First-principles data

Crystal  Space group  Case  Functional  Remark  Result  measured
aluminum antimonide (AlSb)  No. 223  (221) surface  r2SCAN+rVV10  -  surface energy 0.4 J/m2  -
Ba$_{3}$Pb$_{2}$PaO$_{9}$  No. 164  -  DFT-r2SCAN  -  interband ε2 (3 eV) 2.6; interband ε2 (5 eV) 2.5  -
SrMgAg$_{4}$In$_{2}$  No. 166  -  DFT-r2SCAN  -  mean Bader basin volume (Sr) 20.5 Å³; mean Bader basin volume (Mg) 6.2 Å³; mean Bader basin volume (Ag) 25.6 Å³; mean Bader basin volume (In) 24.6 Å³  -
As2Te2Se  P21/c  temperature: 600, bands: hse06, carriers: electrons, doping: 19  perturbation theory (r2SCAN)  -  electronic permittivity, as AMSET was given it 13.6  -
Pnma TiB(101) on P-3m1 HfS2(0001)  -  -  r2SCAN+rVV10  -  shortest distance across 2.30 Å; interface dipole -1.31 eV  -
CdHg$_{5}$S$_{2}$Se$_{4}$  No. 1  biaxial ε$_{∥}$ = +1%, (001) plane  Stillinger-Weber (force field)  -  volume 27 Å³/atom  -
Pd$_{6}$GaSb  No. 123  -  DFT-r2SCAN  -  states at Fermi level with spin-orbit coupling 0.27 per eV per atom  -
RhSbS  P213  at 300 K  DFT-r2SCAN  -  lattice thermal conductivity 20 W/(m K); isotopically pure lattice thermal conductivity 20 W/(m K); lattice thermal conductivity in 100 nm grains 8.6 W/(m K); lattice thermal diffusivity 9.8 mm²/s; isochoric heat capacity 2.02 MJ/(m³ K); heat capacity weighted anharmonic linewidth percent of frequency 0.31  -
ferroelectric orthorhombic hafnium dioxide  -  F$_{\mathrm{O}}$, crystallographic site 4a located at 0.13, 0.43, 0.36  DFT-HSE06  further charges may be stable  transition level above valence band (+1/-1) 5.52 eV; transition level below conduction band (+1/-1) 0.56 eV  -
SnGe7Te8  R3m  -  r2SCAN+rVV10  -  volume 28 Å³/atom  -
ZrCoBi  No. 216  temp. 600 K  DFT-r2SCAN  -  lattice thermal conductivity 8.2 W/(m K); isotopically pure lattice thermal conductivity 8.3 W/(m K); lattice thermal conductivity in 100 nm grains 6.0 W/(m K); lattice thermal diffusivity 4.0 mm²/s; isochoric heat capacity 2.07 MJ/(m³ K); heat capacity weighted anharmonic linewidth percent of frequency 1.1  -
Rh$_{3}$IrZn$_{4}$  No. 123  -  DFT-r2SCAN  -  mean Bader charge (Rh) -0.45 e; mean Bader charge (Ir) -0.65 e; mean Bader charge (Zn) 0.50 e  -
Rb$_{2}$EuF$_{6}$  No. 164  -  DFT-r2SCAN  -  energy above hull 20 meV/atom; cohesive energy 4.10 eV/atom; density 4.49 g/cm³  -
C$_{8}$H$_{9}$NOS  No. 2  pressurized to 3 GPa  HSE06+D3  -  volume 8 Å³/atom  C8H9NOS (P-1) at ambient pressure: volume = 10.35 Å³/atom (223 K, diffraction)
ScZrAg6  Pmm2  -  DFT-r2SCAN  metallic, and in good metals electrons carry most of the heat  bulk over shear modulus 2.86; longitudinal sound speed 4.22 km/s; transverse sound speed 2.06 km/s; mean sound speed 2.32 km/s; Debye temperature 262 K; minimum lattice thermal conductivity 0.67 W/(m K)  -
AuLi10N3  P-6m2  -  DFT-r2SCAN  -  distance to the next valence band 0.15 eV  -
strontium zirconium oxide (SrZrO$_{3}$)  No. 62  -  DFT-r2SCAN  -  highest phonon frequency 787 cm-1; mean phonon frequency 300 cm-1; Debye temperature of the mean phonon frequency 576 K; widest phonon gap 160 cm-1; zero point energy 55.9 meV/atom; isochoric specific heat at 298 K 0.451 J/(g K)  -
Sr$_{3}$Ca$_{7}$Au$_{4}$  No. 12  -  DFT-r2SCAN  -  mean Bader charge (Sr) 1.23 e; mean Bader charge (Ca) 1.02 e; mean Bader charge (Au) -2.70 e  -
Pb$_{15}$TiO$_{17}$  No. 25  -  r2SCAN+rVV10  -  hole mass (along c) 1.4 m_e; hole mass (along a) 2.2 m_e; hole mass (along b) 6.2 m_e  -
Cs$_{2}$NaNbI$_{6}$  No. 225  -  DFT-HSE06  -  calculated least direct gap 1.57 eV  -
film of marcasite-type NiSb$_{2}$(010) on tetragonal SrCu$_{2}$O$_{2}$(100)  -  -  r2SCAN+rVV10  -  shortest distance across 2.19 Å; interface dipole 1.32 eV  -
cobalt aluminide (CoAl)  No. 156  (11$\bar{2}$0) surface, d$_{slab}$ = 8.0 Å  r2SCAN+rVV10  -  calculated band gap 0.0 eV  bulk CoAl (Pm-3m): band gap = 0 eV (metallic, no gap)
NiSi on Ge(111)  -  -  r2SCAN with HSE06 band edges  -  electron barrier 0.578 eV; hole barrier 0.0745 eV  -
PdSiSe3  C2/m  electrons  HSE06 + spin-orbit coupling  -  Seebeck coefficient at 600 K (doping 1e+18 per cm³) -569 μV/K; Seebeck coefficient at 600 K (doping 1e+19 per cm³) -372 μV/K; Seebeck coefficient at 600 K (doping 1e+20 per cm³) -192 μV/K; Seebeck coefficient at 600 K (doping 1e+21 per cm³) -77 μV/K  -